First-principles data

We ran HSE06 on Pt2AuAl (P4/mmm) (on the lattice of Pt2CuAl) and found that its wavenumber of the lowest-lying optical phonon at the Brillouin zone centre (negative if imaginary) is 98.37 1/cm.

We ran r2SCAN on LaMgZn₄ (#191) and found that its 5d-projected electron count per La site in the occupied bands is 2.8, its centroid of the occupied La 5d PDOS (EF = 0) is -1.55 eV, its 4f-projected electron count per La site in the occupied bands is 0.1, its centroid of the occupied La 4f PDOS (EF = 0) is -1.33 eV, its 3d-projected electron count per Zn site in the occupied bands is 10 and its centroid of the occupied Zn 3d PDOS (EF = 0) is -7.32 eV.

When Co₂RuSi₄W₂ (#156) is calculated with optB86b-vdW (remark: doubtful: it includes the strain energy of another functional's geometry), the formation energy per atom is -0.22 eV atom⁻¹.

We ran LAK on Ba₄O₁₀Ru₃ (#64) and found that its formation energy per atom is -2.22 eV atom⁻¹.

When Ga₂Na₂Te₃ (#12) is calculated with r²SCAN+rVV10, the band center ε_5p − E_VBM of occupied Te states is -2.14 eV.

We ran r²SCAN+rVV10 on scheelite-type H₄NO₄Tc and found that its constant-volume specific heat (Cv, 298 K) is 0.753 J g⁻¹ K⁻¹.

When amorphous In₁₆Ge₂₅Sb₁₁Se₄₈ (at.%) is calculated with r²SCAN+rVV10 (remark: a learned potential made the glass; its conductivities tend to be high), the Cahill-Pohl minimum thermal conductivity at 300 K is 0.35 W/(m K), the high-temperature amorphous limit of thermal conductivity (Cahill–Pohl) is 0.36 W/(m K), the longitudinal wave velocity is 2.81 km s⁻¹ and the shear wave speed is 1.51 km s⁻¹.

We ran r²SCAN+rVV10 on Hg₃S₄Tl₂ (#15) and found that its elastic stiffness constant C11 is 40.7 GPa, its elastic stiffness constant C12 is 27.3 GPa, its elastic stiffness constant C13 is 15.0 GPa, its elastic stiffness constant C22 is 63.5 GPa, its elastic stiffness constant C23 is 22.6 GPa and its elastic stiffness constant C33 is 34.2 GPa.

We ran r2SCAN on tetragonal BaO₄W and found that its average volume per atom is 16.8 Å³ per atom.

We ran ensemble Monte Carlo (on r²SCAN's valleys corrected by HSE06) on Cd2GaAlSb2Te2 (Pm) (bands: hse06, direction: fastest, kelvin: 300, field: 100, length: 50) and found that its electron drift mobility in the field direction from Monte Carlo simulation is 2800 cm² V⁻¹ s⁻¹.

We ran HSE06 on C13H20Br2N4Ni (P-1) and found that its calculated energy gap is 3.53 eV.

When Au₄In₂Sc₃Zn₂ (#164) is calculated with r2SCAN, the CIELAB lightness L* is 78, the CIELAB a* is 5, the b* is -1 and the CIELAB chroma C* is 5.

When Pt₂RhTi₃ (#123) is calculated with PET-OMat-S (machine-learned potential), the average volume per atom is 15.4 Å³ per atom.

When the (11-23) surface of LiIn4P3TeS (R3m) is calculated with r²SCAN+rVV10, the specific surface energy is 0.67 J/m².

In experiments on FGdS (P4/nmm), the volume is 16.75 Å³/atom (diffraction). When FGdS (#129) is calculated with r2SCAN, the average volume per atom is 16.8 Å³ per atom.

We ran r²SCAN+rVV10 on CICl2F3 (Cmce) and found that its formation energy per atom is -1.08 eV atom⁻¹.

When InGe2NbO8 (I-4m2) is calculated with r2SCAN, the refractive index for light polarized perpendicular to the c axis is 2.092 and the refractive index nc (E ∥ c) is 2.212.

We ran r2SCAN on BiCoO₆SrTi (110) (#99) and found that its specific surface energy is 1.03 J/m².

When AlGdPt (#62) is calculated with r2SCAN, the relative change in magnetic moment per unit volumetric strain, (dM/M)/(dV/V) is 0.06 and the bulk modulus B is 117 GPa.

We ran HSE06 on a Cd atom occupying a Ga lattice site paired with H in an interstitial position in 3C-GaP (remark: shallow levels aren't counted) and found that its most positive stable net charge is 0 e and its most negative stable charge state is -2 e.

We ran PBEsol on a Ti atom occupying an Al lattice site in chalcopyrite AgAlS₂ (1 in 8) and found that its total magnetization of the cell is 0.999 Bohr magnetons and its largest local magnetic moment (spin contribution) is 0.787 Bohr magnetons.

We ran r²SCAN+SOC on AsAuSn (#5) (remark: The undoped crystal's own electrons and holes change the coefficient by 10 μV/K or more up to 10¹⁹ per cm³ at 300 K, up to 10²⁰ at 600 K and up to 10²⁰ at 900 K, and the second set's often at heavier doping and lower temperature too. Those values, of which some even have their sign reversed, hang on the gap, and on giving electrons and holes the same relaxation time. r2SCAN usually makes a gap too narrow. HSE06 gives these bands a gap of 0.14 eV) and found that its intrinsic electrical conductivity divided by the relaxation time at 300 K is 0.96 ×10¹⁸ per Ω m s, its intrinsic electrical conductivity divided by the relaxation time at 600 K is 4.5 ×10¹⁸ per Ω m s and its intrinsic electrical conductivity divided by the relaxation time at 900 K is 11 ×10¹⁸ per Ω m s.

When PbCuF6 (P-1) is calculated with r²SCAN+U, the formation energy per atom is -2.02 eV atom⁻¹.

When TiNb4S8 (P63/mmc) is calculated with r2SCAN, the average Bader volume per Ti atom is 9.3 Å³, the average Bader volume per Nb atom is 13.2 Å³ and the average Bader volume per S atom is 22.0 Å³.